Simulation summary

Li2ZnO2 (space group P-3m1) by r2SCAN => net magnetic moment 0.0 μB/atom
CsMnF2 (space group Cmcm) by r2SCAN+U => formation energy -2.2 eV/atom
triclinic CoNa₂Si₄O₁₀ (space group P1̄) by r2SCAN+U (remark: the magnetic order is undecided) => net magnetic moment 0.2 μB/atom
Bi2AlI5 (space group P21/m) by r2SCAN+D4 => formation energy -0.5 eV/atom
monoclinic InZnNaTe₃ (space group Cc), temperature: 300 by Boltzmann equation in PET-MAD, on a structure that the potential relaxed and DFT didn't => mean lattice thermal conductivity at 300 K by the Boltzmann equation in a learned potential 0.90 W/(m K), lattice thermal conductivity in its best direction at 300 K by the Boltzmann equation in a learned potential 1.02 W/(m K), lattice thermal conductivity in its worst direction at 300 K by the Boltzmann equation in a learned potential 0.81 W/(m K), ratio of the best direction's lattice thermal conductivity to the worst's at 300 K by the Boltzmann equation in a learned potential 1.26, mean lattice thermal conductivity with one isotope of each element at 300 K by the Boltzmann equation in a learned potential 0.90 W/(m K), mean width of the phonons, as a share of their frequency, at 300 K by the Boltzmann equation in a learned potential 4.2 %
tetragonal Ni₂LuSi₂ (space group I4/mmm) by PBEsol (remark: without LO-TO splitting) => highest zone-center phonon frequency 438 cm-1
B1 lutetium mononitride by PBE => volume 14 Å³/atom; vs measured: volume 13.53 Å³/atom (diffraction)
rhombohedral MnCN₂ (manganese carbodiimide) (space group R3̄m) by HSE06 => volume 12 Å³/atom